Simulation summary

According to r2SCAN, Mg2Pt9Zn (P4/mmm) has a formation energy of -0.54 eV/atom.
At the r2SCAN level, substitutional Cd on the In site (next to 1 In and 11 Pd) in Pd<sub>13</sub>In<sub>3</sub> (Amm2) (1 in 6) shows a lattice constant a of 8.122 Å, a lattice constant b of 7.644 Å, a lattice constant c of 8.106 Å, a mean distance from the doped site to its 12 nearest neighbours of 2.832 Å and a change in volume per atom of -0.130 %.
According to r2SCAN, NbNi<sub>6</sub>Zn<sub>5</sub> (P2/m) has a plasma frequency of 2.79 eV, a rms Fermi velocity of 2.84 ×10⁵ m/s, a resistivity times mean free path of 21.1 ×10⁻¹⁶ Ω m², a lowest plasma frequency of 2.27 eV, a highest plasma frequency of 3.48 eV and a resistivity times mean free path along best axis of 15.0 ×10⁻¹⁶ Ω m².
According to r2SCAN, DyIrIn (P-62m) has a mean Bader charge (Dy) of 1.60 e, a mean Bader charge (Ir) of -1.79 e and a mean Bader charge (In) of 0.19 e.
At the r²SCAN shifted to the HSE06 gap level, RbAsF6 (R-3m) shows a refractive index at long wavelengths of 1.40, an electronic permittivity of 1.95, a refractive index at 589 nm of 1.40, a birefringence at long wavelengths of 0.000, a birefringence at 589 nm of 0.000 and a Abbe number of 110.
At the r2SCAN level, Aurivillius-phase Bi<sub>2</sub>W<sub>2</sub>O<sub>9</sub> (Pbcn) shows an energy above hull of 0.0 meV/atom, a cohesive energy of 5.54 eV/atom, a density of 8.73 g/cm³ and a formation energy with spin-orbit coupling of -1.910 eV/atom.
At the rVV10 level, ordered ZrSe<sub>0.5</sub>S<sub>1.5</sub> (Pm) shows a bulk modulus of 37 GPa.
According to r2SCAN, the (0001) surface of T2-MgAl2C2 (P-3m1) has a surface energy of 1.36 J/m2.
According to r2SCAN, Mn<sub>5</sub>O<sub>8</sub> (C2/m) has a bulk modulus of 161 GPa.
At the r2SCAN level, Ca<sub>5</sub>Sn<sub>2</sub> (Ibam) shows a formation energy of -0.60 eV/atom.
According to r²SCAN+U, BaCeI<sub>2</sub>Br<sub>2</sub> (C2/c) has a calculated band gap of 0.07 eV.
According to r²SCAN with spin–orbit coupling, positive charge carriers (holes) in Ca<sub>3</sub>SeS<sub>2</sub> (P-3m1) has a Seebeck coefficient at 900 K (doping 1e+18 per cm³) of 658 μV/K, a Seebeck coefficient at 900 K (doping 1e+19 per cm³) of 461 μV/K, a Seebeck coefficient at 900 K (doping 1e+20 per cm³) of 272 μV/K and a Seebeck coefficient at 900 K (doping 1e+21 per cm³) of 119 μV/K.
According to r2SCAN, Fe<sub>5</sub>Ni<sub>4</sub> (I4/mmm) has a log moment slope with log volume of 0.49 and a hydrostatic bulk modulus of 189 GPa.
According to PET-OMAD-S (machine-learned potential), SrPb2 (P-3m1) has a formation energy of -0.39 eV/atom.
According to r²SCAN+U+rVV10, Cs<sub>2</sub>LiCrI<sub>6</sub> (P-3m1) has a field gradient Vzz (Cs) of 3.18 ×10²¹ V/m², a field gradient's asymmetry (Cs) of 0.00, a quadrupole coupling size (Cs) of 0.263 MHz, a highest NQR line (Cs) of 0.056 MHz, a field gradient Vzz (Li) of 0.016 ×10²¹ V/m² and a field gradient's asymmetry (Li) of 0.01.
At the r2SCAN level, RbMnBi (P4/nmm) shows a mean spins with what they induce (Mn) of 4.77 μB.
At the r²SCAN+rVV10 level, 2H β-GaSe shows a bulk modulus of 32 GPa. In the lab, GaSe (P-6m2) shows a bulk modulus of 35.5 GPa (synchrotron X-ray diffraction in a diamond anvil cell).
According to r2SCAN, BaTm<sub>2</sub>ZnO<sub>5</sub> (Pnma) has a static dielectric constant of 18.1. Experiment gives it a static permittivity of 16.1 (at 9.9 GHz).
At the r²SCAN+rVV10 level, an orthorhombic MgGeN<sub>2</sub>(010)/antifluorite Na<sub>2</sub>Te(110) stack shows a work of separation of 0.559 J/m², a shortest distance across of 2.44 Å and an interface dipole of 0.0945 eV.
At the r2SCAN level, TiTaC (P3m1) (remark: the magnetic order is undecided) shows a largest atomic moment of 0.14 μB, a magnetisation of 0.15 T and a size of the spin polarisation at Fermi level of 35 %.
At the r²SCAN+rVV10 level, Cs<sub>2</sub>NaSnSb<sub>2</sub> (Ibam) shows a permittivity at 633 nm (ε1) of 7.3 and a permittivity at 633 nm (ε2) of 6.8.
According to r²SCAN with spin–orbit coupling, n-type carriers in cubic AlP has a highest power factor over relaxation time (300 K) of 8.2 ×10¹⁰ W/(m K² s), a highest power factor over relaxation time (600 K) of 23 ×10¹⁰ W/(m K² s) and a highest power factor over relaxation time (900 K) of 44 ×10¹⁰ W/(m K² s).
According to G0W0+BSE, Al<sub>2</sub>SeSCl<sub>2</sub> (Pm) (-1.2% uniaxial strain along [010]) has a binding energy of the lowest direct exciton of 0.523 eV, a reflectance at 589 nm of 11.17 % and a refractive index at 589 nm of 2.004.
According to r²SCAN+U, Na2NiPtO4 (P2/m) has a sizes of spin moments (with spin-orbit coupling, Ni) of 1.69 μB.